First-principles data

Al3GaN4 (P-4m2) by PET-OMAD-S (machine-learned potential) → frequency of the lowest Γ-point optical mode (negative values denote imaginary frequencies) 176.8 cm⁻¹, average linear thermal expansion coefficient at room temperature 3.447 ppm/K, Gruneisen gamma at room temperature 0.793, Cp (300 K) 128.72 J/(mol K), entropy at 298.15 K 96.96 J/(mol K)
tetragonal Co2ZrSi2 (I4/mmm), at 5 GPa by GGA-PBEsol → frequency of the lowest Γ-point optical mode (negative values denote imaginary frequencies) 183.9 cm⁻¹, average linear thermal expansion coefficient at room temperature 6.521 ppm/K, Gruneisen gamma at room temperature 1.580, Cp (300 K) 107.20 J/(mol K), entropy at 298.15 K 109.50 J/(mol K)
cristobalite-type boron orthophosphate (BPO4) by GGA-PBEsol → frequency of the lowest Γ-point optical mode (negative values denote imaginary frequencies) 223.1 cm⁻¹, average linear thermal expansion coefficient at room temperature 7.263 ppm/K, α⊥c(300 K) 12.10 ppm/K, Gruneisen gamma at room temperature 0.552, Cp (300 K) 79.74 J/(mol K), entropy at 298.15 K 64.38 J/(mol K) [expt.: linear thermal expansion coefficient = 9 10⁻⁶/K (298 to 1273 K), linear thermal expansion coefficient = 12.9 10⁻⁶/K (powder, in the basal plane, 298 to 1173 K, high-temperature X-ray diffraction)]
BaPd2P2 (I4/mmm) by GGA-PBEsol → frequency of the lowest Γ-point optical mode (negative values denote imaginary frequencies) 57.94 cm⁻¹, average linear thermal expansion coefficient at room temperature 19.10 ppm/K, Gruneisen gamma at room temperature 2.874, Cp (300 K) 125.60 J/(mol K), entropy at 298.15 K 190.85 J/(mol K)
tetragonal Hf2ZrC3 (I4/mmm) by PET-OMAD-S (machine-learned potential) → frequency of the lowest Γ-point optical mode (negative values denote imaginary frequencies) 118.0 cm⁻¹, average linear thermal expansion coefficient at room temperature 5.953 ppm/K, Gruneisen gamma at room temperature 1.553, Cp (300 K) 116.16 J/(mol K), entropy at 298.15 K 121.50 J/(mol K)
tetragonal ordered ZnS0.5Te0.5 (P-4m2) by GGA-PBEsol → frequency of the lowest Γ-point optical mode (negative values denote imaginary frequencies) 66.07 cm⁻¹, average linear thermal expansion coefficient at room temperature 7.641 ppm/K, Gruneisen gamma at room temperature 0.853, Cp (300 K) 47.12 J/(mol K), entropy at 298.15 K 71.26 J/(mol K)
cubic strontium difluoride (SrF2) (Fm-3m) by GGA-PBEsol → frequency of the lowest Γ-point optical mode (negative values denote imaginary frequencies) 216.6 cm⁻¹, average linear thermal expansion coefficient at room temperature 17.84 ppm/K, Gruneisen gamma at room temperature 1.684, Cp (300 K) 69.78 J/(mol K), entropy at 298.15 K 82.05 J/(mol K) [expt.: linear thermal expansion coefficient = 17.9 10⁻⁶/K (fluorite, 293 K), Grüneisen parameter = 1.62 (298 K, from thermal expansion, thermal and elastic data), heat capacity = 68.4 J/(mol K) (274 K), standard entropy = 82.11 J/(mol K) (298.15 K, evaluated compilation)]
tetragonal CaRu2Ge2 (I4/mmm) by GGA-PBEsol → frequency of the lowest Γ-point optical mode (negative values denote imaginary frequencies) 115.8 cm⁻¹, average linear thermal expansion coefficient at room temperature 8.638 ppm/K, Gruneisen gamma at room temperature 1.372, Cp (300 K) 119.05 J/(mol K), entropy at 298.15 K 157.35 J/(mol K)
tetragonal CaRh2Si2 (I4/mmm) by GGA-PBEsol → frequency of the lowest Γ-point optical mode (negative values denote imaginary frequencies) 173.9 cm⁻¹, average linear thermal expansion coefficient at room temperature 8.385 ppm/K, Gruneisen gamma at room temperature 1.480, Cp (300 K) 112.80 J/(mol K), entropy at 298.15 K 128.10 J/(mol K)
trigonal GeSi2 (P3m1) by PET-OMAD-S (machine-learned potential) → frequency of the lowest Γ-point optical mode (negative values denote imaginary frequencies) 69.26 cm⁻¹, average linear thermal expansion coefficient at room temperature 3.002 ppm/K, α⊥c(300 K) 2.780 ppm/K, linear thermal expansion coefficient parallel to the c axis at room temperature 3.446 ppm/K, Gruneisen gamma at room temperature 0.430, Cp (300 K) 63.45 J/(mol K)
AlB2-type scandium diboride (ScB2) by GGA-PBEsol → frequency of the lowest Γ-point optical mode (negative values denote imaginary frequencies) 427.5 cm⁻¹, average linear thermal expansion coefficient at room temperature 5.654 ppm/K, α⊥c(300 K) 4.320 ppm/K, linear thermal expansion coefficient parallel to the c axis at room temperature 8.322 ppm/K, Gruneisen gamma at room temperature 1.240, Cp (300 K) 48.87 J/(mol K) [expt.: linear thermal expansion coefficient = 7.1 10⁻⁶/K (293 to 873 K, average over directions), linear thermal expansion coefficient = 4.9 10⁻⁶/K (along c, 303 to 1373 K)]
trigonal In2AlAs3 (P3m1) by GGA-PBEsol → frequency of the lowest Γ-point optical mode (negative values denote imaginary frequencies) 39.89 cm⁻¹, average linear thermal expansion coefficient at room temperature 4.398 ppm/K, α⊥c(300 K) 4.252 ppm/K, linear thermal expansion coefficient parallel to the c axis at room temperature 4.690 ppm/K, Gruneisen gamma at room temperature 0.543, Cp (300 K) 140.04 J/(mol K)